Q: What does r²SCAN give for BiRhDy (space group Pnma)?
A: The volume is 22.3 A^3/atom.

Task: estimate the AM05 result for bcc Rb.
Answer: volume 73.0 A^3/atom
In experiments on it, the volume is 88.70 Å³/atom (90 K, diffraction).

Q: What does PBEsol give for Zn2BaGeSi (space group I4mm)?
A: The ρel-ph (T = 300 K, lowest-resistivity direction) is 25.07 μΩ cm, the electrical resistivity anisotropy ratio (max/min) is 1.58, the Ziman resistivity ρe-ph at T = 77 K is 5.02 μΩ cm, the relative temperature coefficient of the electron-phonon resistivity, d(ln ρ)/dT, at 300 K is 0.36 % per K, the Drude relaxation time at 300 K is 12.4 fs and the plasma frequency (PBEsol) is 3.71 eV.

Q: What does r²SCAN give for In3Au2IrLu3 (space group P-62m) (without spin polarization)?
A: The K0 is 107 GPa.

Task: estimate the HSE06 result for Ag2Te (space group Cmcm) (without spin polarization).
Answer: calculated Eg 1.20 eV
When Ag2Te (P21/c) is measured, the band gap is 0.01 eV (absorption derived from THz-to-UV reflectivity).

Task: estimate the r²SCAN result for V2TcSi (space group Ama2).
Answer: calculated Eg 0.00 eV

Task: estimate the GW (G₀W₀@PBE) result for cubic TiSrO3 (space group Pm-3m).
Answer: calculated lowest direct band-gap energy E_dir 3.767 eV
When it is measured, the smallest direct gap is 3.75 eV (perovskite, ellipsometry).

Q: What does r2SCAN with independent particles and HSE06's gap, at 589 nm give for TaLi2KO4 (space group Ama2) (gap: HSE06, wavelength: 589, thickness: 500)?
A: The real refractive index (589 nm) is 1.73 and the birefringence (λ = 589 nm) is 0.013.

Task: estimate the r2SCAN+rVV10 result for NbXeIBr4 (space group P-1) (without spin polarization).
Answer: K0 8 GPa

Q: What does PBE give for MgZnO2 (space group P-4m2)?
A: The reciprocal of the direction-averaged inverse hole effective mass is 0.807 m0.

Q: What does r²SCAN give for double perovskite TiNiLa2O6?
A: The maximum on-site magnetic moment is 1.63 Bohr magnetons, the volume magnetization μ0M is 0.00 T and the energy gain of the FM state over the most stable alternative spin configuration is -11 meV per magnetic atom.
Experimentally, it has an ordered moment of 2.05 μB (for Ni, 1.5 K, neutron powder diffraction).

Q: What does PBEsol give for hexagonal CdTe (remark: without LO-TO splitting)?
A: The highest-frequency Γ mode without LO–TO splitting is 145 cm⁻¹.
As measured, CdTe (F-43m) has a highest zone-centre phonon of 141 cm⁻¹ (Raman scattering).

Task: estimate the PBE result for GaCuNiSc (space group F-43m).
Answer: ρ 6.84 g/cm³, E_coh 4.21 eV/atom and N(EF) 0.59 per eV per atom

Q: What does Boltzmann equation in PBEsol give for Th2N2ClF (space group P4/nmm) (temperature: 300)?
A: The isotropic average of κph at T = 300 K from the Peierls-Boltzmann equation at the PBEsol level is 5.71 W m⁻¹ K⁻¹.

Task: estimate the PBEsol result for Sr2NBr (space group R-3m).
Answer: lowest zone-center optical phonon frequency (negative if imaginary) 80.35 cm⁻¹, average electronic part of the relative permittivity 5.144, Tr(κL)/3 at 300 K 3.249 W m⁻¹ K⁻¹, κL perpendicular to c at 300 K 3.767 W m⁻¹ K⁻¹, lattice thermal conductivity κL along c at 300 K 2.215 W m⁻¹ K⁻¹ and isotopically pure lattice thermal conductivity κ_pure at 300 K, averaged over x, y and z 3.274 W m⁻¹ K⁻¹

Task: estimate the r²SCAN result for BiAgSr2S4 (space group Cmmm) (remark: without LO-TO splitting).
Answer: highest-frequency Γ mode without LO–TO splitting 276 cm⁻¹

Q: What does r²SCAN give for Na2Ta3W6H10 (space group I4/mmm)?
A: The ρ is 12.11 g/cm³, the E_coh is 4.67 eV/atom and the N(EF) is 0.31 per eV per atom.

Task: estimate the PBEsol result for B2PN (space group Cm).
Answer: E_form -0.49 eV/atom

Q: What does PBE give for gamma AlTi (external pressure of 8 GPa)?
A: The DOS within ~0.2 eV of EF is 0.861 states/eV per atom, the mean Fermi velocity ⟨vF⟩ is 3.823 10⁵ m/s, the free-carrier plasma energy averaged over all directions is 5.136 eV, the Drude plasma frequency for light polarized in the basal plane is 5.302 eV, the Drude ħω_p (c-axis component) is 4.787 eV and the direction-averaged resistivity scaling figure of merit (ρ0λ) is 8.264 10⁻¹⁶ Ω m².

Q: What does r²SCAN give for NiCo2 (space group Pnma)?
A: The E_form is -0.01 eV/atom.

Task: estimate the r2SCAN+rVV10 result for Sr2FeO3Cl (space group P4/nmm).
Answer: calculated Eg 2.01 eV

Q: What does PBEsol give for MoNa2O4 (space group Fd-3m)?
A: The lowest zone-center optical phonon frequency (negative if imaginary) is 112.8 cm⁻¹, the Tr(κL)/3 at 300 K is 2.391 W m⁻¹ K⁻¹ and the isotopically pure lattice thermal conductivity κ_pure at 300 K, averaged over x, y and z is 2.440 W m⁻¹ K⁻¹.

Q: What does r²SCAN give for Be3Mg2YSi3 (space group P-6m2)?
A: The K0 is 78 GPa.

Q: What does PBE give for BeLiBN2 (space group P-421m)?
A: The net magnetization is 0.00 Bohr magnetons per atom.

Q: What does r²SCAN give for TiAc2O5 (space group Pnma)?
A: The volume is 16.7 A^3/atom.

Q: What does a learned potential, quasi-harmonic to first order, on a structure that the potential relaxed and DFT didn't give for Pd3La3Sb4 (space group I-43d)?
A: The MLIP-predicted CLTE at T = 300 K, averaged over the three axes is 12.7 ppm/°C, the MLIP-predicted mean CLTE, 300 K to 1000 K is 13.0 ppm/°C, the MLIP-predicted mode-averaged Gruneisen parameter at T = 300 K is 1.99, the thermal pressure coefficient αK_T at 300 K (MLIP) is 3.28 MPa/K, the axial thermal expansivity along a at T = 300 K using a machine-learned force field is 12.7 ppm/°C and the MLIP-predicted axial thermal expansion coefficient αb at 300 K is 12.7 ppm/°C.

Task: estimate the PBEsol result for fluorite-type Ga2Au.
Answer: K0 87 GPa

Task: estimate the PBEsol result for LiSrPo3 (space group Cmcm).
Answer: ρ 7.53 g/cm³ and N(EF) 0.15 per eV per atom

Q: What does r2SCAN+D4 give for YOBr (space group C2/m)?
A: The volume is 23.1 A^3/atom.

Task: estimate the PBE result for AlSc2N3 (space group P21/m) (remark: doubtful).
Answer: electron effective mass 0.31 m0

Q: What does r²SCAN give for ZnFeMn2 (space group P4/nmm)?
A: The ρ is 7.05 g/cm³, the E_coh is 3.14 eV/atom and the N(EF) is 0.47 per eV per atom.

Task: estimate the PBEsol result for rocksalt ScN (space group Fm-3m).
Answer: ρ 4.397 g/cm³, mean nearest-neighbour distance 2.233 Å, cell parameter a 4.466 Å and mean N-site bond distance (CN = 6) 2.233 Å
In the lab, it shows a density of 4.21 g/cm³ (cubic, theoretical density) and a = 4.5 Å (rock salt).